First-principles data

According to DFT-r2SCAN, a substitutional Ta impurity at the Sc site (8-fold site) in AgPt3Sc4 [R-3m] (1 in 16) has a density of states within about 0.4 eV of the Fermi level of 0.651 states/eV per atom. According to DFT-r2SCAN, C40 niobium disilicide has a states at the Fermi level of 0.34 per eV per atom. At the r2SCAN+U+rVV10 level, Mn2VBr6 [C2/m] shows a mean electron mass of 2.00 electron masses. According to DFT-r2SCAN, AlAu2LaSi [P4/nmm] has a states at Fermi level with spin-orbit coupling of 0.36 per eV per atom. According to DFT-HSE06, a Be–Mg defect pair (Be_i–Mg_Ga) in wurtzite gallium(III) nitride has a net spin moment (charge +1) of 0 μB. According to DFT-r2SCAN, AlGa3In [C2/m] has a width of hyperbolic range of 0.00 eV and a mean interband ε2 from 800 to 2500 nm of 103. At the r2SCAN+rVV10 level, VBi3Na4Se8 [R-3m] shows a field gradient Vzz (Bi) of 5.96 ×10²¹ V/m², a field gradient's asymmetry (Bi) of 0.37, a quadrupole coupling size (Bi) of 60.8 MHz, a highest NQR line (Bi) of 10.0 MHz, a field gradient Vzz (V) of 1.11 ×10²¹ V/m² and a field gradient's asymmetry (V) of 0.75. According to DFT-r2SCAN, ruthenium disulphide [Pnnm] has a rms displacement along one axis at 298 K (Ru) of 0.049 Å and a rms displacement along one axis at 298 K (S) of 0.057 Å. At the DFT-r2SCAN level, RhSrKF6 [P312] (+0.5% biaxial strain in the (11-20) plane) shows a lowest optical phonon at the zone centre (negative if imaginary) of -56.84 cm⁻¹, a mean electronic relative permittivity of 2.277 and a long-wavelength refractive index (mean over directions) of 1.509. According to DFT-r2SCAN, GdCuO3 [Pnma] has a field gradient Vzz (Gd) of 9.08 ×10²¹ V/m², a field gradient's asymmetry (Gd) of 0.53, a quadrupole coupling size (Gd) of 279 MHz, a highest NQR line (Gd) of 146 MHz, a field gradient Vzz (Cu) of -13.9 ×10²¹ V/m² and a field gradient's asymmetry (Cu) of 0.08. At the r2SCAN + SOC level, CaSrSb [I4/mmm] (remark: The undoped crystal's own electrons and holes change the coefficient by 10 μV/K or more up to 10¹⁸ per cm³ at 300 K, up to 10²⁰ at 600 K and up to 10²¹ at 900 K, and the second set's often at heavier doping and lower temperature too. Those values, of which some even have their sign reversed, hang on the gap, and on giving electrons and holes the same relaxation time. r2SCAN usually makes a gap too narrow) shows a undoped carriers of each sign (300 K) of 2.2e+17 per cm³, a undoped carriers of each sign (600 K) of 1.4e+19 per cm³ and a undoped carriers of each sign (900 K) of 6.8e+19 per cm³. According to r2SCAN+U, MoWSr2O6 [P21/c] has an energy above hull of 0.0 meV/atom and a density of 7.05 g/cm³. According to DFT-r2SCAN, the (001) surface of Y15LaO24 [C2] (terminated by YO2 over O and, on the other side, terminated by YO3 over 2 Y) has a mean surface energy of 1.32 J/m², a filled surface states above valence top of 0.31 eV, an empty surface states below conduction bottom of 0.64 eV and a mean tensile surface stress averaged over directions of 0.2 N/m. According to DFT-r2SCAN, a neutral missing Cu atom in orthorhombic tricopper germanide (site 2a at 0.25 0.25 0.16, Cu-rich) has a unrelaxed formation energy of 0.45 eV and a change of net moment of 0.0 μB. At the DFT-r2SCAN level, Ga3PdMg2 [P63/mmc] shows a plasma frequency of 5.46 eV, a rms Fermi velocity of 9.34 ×10⁵ m/s, a resistivity times mean free path of 16.8 ×10⁻¹⁶ Ω m², a lowest plasma frequency of 5.38 eV, a highest plasma frequency of 5.49 eV and a resistivity times mean free path along best axis of 16.1 ×10⁻¹⁶ Ω m². According to r2SCAN+rVV10 shifted to the HSE06 gap, CuSe2Br [P21/c] has a calculated onset above band gap of 0.11 eV, an onset of direct absorption at 10 per μm of 2.04 eV, a direct absorption at 589 nm of 14 per μm and an efficiency of an ideal solar cell 0.5 μm thick by direct absorption of 26.0 %. According to r2SCAN+rVV10, C12H8N4O [Fdd2] has a mean electron mass of 17.00 electron masses. According to PET-OMAD-S+D3(BJ) (machine-learned potential), Cd4SSe2Te [P-4m2] (+1% uniaxial strain along [001], other dimensions held) has an energy relative to the unstrained cell of 0.544 meV/atom and a uniaxial stress, positive in tension of 0.624 GPa. According to DFT-r2SCAN, silver monofluoride [Pmmn] has a mean Bader charge (Ag) of 0.74 e and a mean Bader charge (F) of -0.74 e. According to r2SCAN+rVV10 with HSE06 band edges, AuIn2 (111)/single-layer SnO (remark: this method failed a lab check: a barrier's change between two contacts, against spectra) has an electron barrier of 1.666 eV and a hole barrier of 2.323 eV. According to SevenNet-l3i5+D3(BJ) (machine-learned potential), In2Ga4PBi5 [P3m1] has an energy of formation of 0.06 eV per atom. According to r2SCAN+rVV10, 1T-cobalt diselenide has an interband ε2 (0.5 eV) of 31, an interband ε2 (0.75 eV) of 26, an interband ε2 (1 eV) of 28, an interband ε2 (1.25 eV) of 24, an interband ε2 (1.5 eV) of 18 and an interband ε2 (2 eV) of 17. According to r2SCAN+rVV10, C18H5F5 [P-1] has a calculated least direct gap of 2.32 eV. According to DFT-r2SCAN, Sc4Zn3Al [R-3m] has a colour CIELAB (L*) of 77, a colour CIELAB (a*) of 1, a colour CIELAB (b*) of 4 and a colour CIELAB (C*) of 4. According to r2SCAN+rVV10, InTe [R-3m] has a shear modulus of 13.3 GPa, a Young's modulus of 33.4 GPa, a Poisson ratio of 0.26, a density of 5.60 g/cm³, a hydrostatic bulk modulus of 21.7 GPa and a universal anisotropy index of 0.76. In the lab, InTe (I4/mcm) shows a bulk modulus of 28.7 GPa (high-pressure diffraction). In the lab, InTe (tetragonal, I4/mcm) shows a density of 6.29 g/cm³. At the r2SCAN+U level, CePbLiBr6 [P-31c] shows a distance to the next valence band of its spin of 0.00 eV and a distance to the valence top of the other spin of 0.86 eV. According to DFT-HSE06, chalcopyrite zinc tin diarsenide has a calculated widest gap near the Fermi level of 0.709 eV and a calculated gap between filled and empty levels of 0.709 eV. In experiments on it, the band gap is 0.7 eV. According to DFT-r2SCAN, Zr2ScP [Cmcm] has a states at the Fermi level per eV per atom of its element (Sc 3d) of 0.52, a states at the Fermi level per eV per atom of its element (Zr 4d) of 0.67 and a states at the Fermi level per eV per atom of its element (P 3p) of 0.065. At the DFT-HSE06 level, Ir2RhSc [P4/mmm] shows a calculated band gap of 0.00 eV. According to r2SCAN+rVV10, C5H6ClN3O3 [P21/c] has a hole mass (at 7° from [10−1]) of 4.7 m_e, a hole mass (at 26° from the normal to the bc plane) of 14 m_e and a hole mass (along b) of 29 m_e. According to r2SCAN+U, Tl2Ni3F8 [C2/m] has a field gradient Vzz (Tl) of -11.1 ×10²¹ V/m² and a field gradient's asymmetry (Tl) of 0.16. According to DFT-r2SCAN, Pt5Pd2Cr [I4/mmm] has an elastic constant (C11) of 310 GPa, an elastic constant (C12) of 199 GPa, an elastic constant (C13) of 189 GPa, an elastic constant (C33) of 300 GPa, an elastic constant (C44) of 85.7 GPa and an elastic constant (C66) of 98.3 GPa.